DFT results

When PtPd2Cd (C2/m) is calculated with PET-MAD-S 1.6 (machine-learned potential), the lowest optical phonon frequency at Γ (imaginary shown as negative) is 81.72 1/cm.
We ran PET-OMAD-S (machine-learned potential) on the titanium aluminum boride Ti2AlB6 (R-3m, #166) and found that its average volume per atom is 8.4 Å³ per atom.
We ran r²SCAN, for the best-conducting or the mean polarisation on Lu2Hf2TaAg3 intermetallic (P4/mmm, #123) (wavelength: 633, thickness: 10) and found that its energy of the first plasmon for the polarisation of highest conductivity or averaged over polarisations is 12.88 eV.
We ran DFT (LDA) on MgZnCd6S3Se5 (Cm, #8) and found that its E_f is -0.68 eV per atom.
When the (132) surface plane of scandium platinum silicide ScPt2Si (Cmcm, #63) is calculated with DFT-r2SCAN, the surface formation energy is 1.76 J m-2.
We ran r²SCAN+rVV10 on RbKPtBi2 intermetallic (Cmcm, #63) and found that its calculated bandgap energy is 0.39 eV.
When the calcium telluride CaTe3 (P4/mmm, #123) is calculated with DFT-PBEsol, the theoretical density is 5.56 g/cm^3 and the total DOS at the Fermi energy is 0.30 per eV per atom.
When the chromium manganese zinc silicide Cr3Mn2ZnSi9 (C2, #5) is calculated with DFT-HSE06, the calculated bandgap energy is 1.16 eV.
We ran PET-MAD-S 1.6 (machine-learned potential) on beryllium telluride (F-43m, #216) (-1.6% equibiaxial strain in (001)) and found that its average volume per atom is 22.2 Å³ per atom.
When aluminium arsenide (-1% strain applied along the [111] axis) is calculated with DFT-PBE, the calculated minimum vertical band gap is 2.045 eV. Experiment gives unstrained AlAs (F-43m) a smallest direct gap of 3.13 eV.
When CaB4O7 (R-3) (start: r²SCAN) is calculated with GW (G₀W₀@r²SCAN), the calculated bandgap energy is 8.46 eV.
We ran DFT (LDA) on the (110) surface of NbO (Pm-3m) (4.0 Å film) and found that its calculated bandgap energy is 0.00 eV. When bulk NbO (Pm-3m) is measured, the band gap is 0 eV (a metal, no gap).
When zinc(II) bromide (R-3m, #166) is calculated with PBE+D3(BJ), the lowest optical phonon frequency at Γ (imaginary shown as negative) is 72.47 1/cm.
We ran r²SCAN+rVV10 on zinc-blende ZnSe (F-43m) and found that its frequency of the lowest Γ-point optical mode is 209 1/cm, its ω_max(Γ) with LO–TO splitting is 252 1/cm and its polar coupling factor 1/ε(∞) − 1/ε(0) is 0.0489.
When CsRbAu2 (Cmcm) is calculated with DFT-PBE, the calculated minimum vertical gap between the valence and conduction bands is 2.40 eV.
When AcSbS (P4/nmm, #129) is calculated with DFT-r2SCAN, the average volume per atom is 28.8 Å³ per atom.